The electron affinity of hydrogen is 0.75 eV. Helium has no positive electron affinity: its atomic anion is unbound. For lithium, the electron affinity is 0.62 eV. Beryllium has no positive electron affinity: its atomic anion is unbound. The measured electron affinity of boron is 0.28 eV. Carbon's electron affinity is 1.26 eV.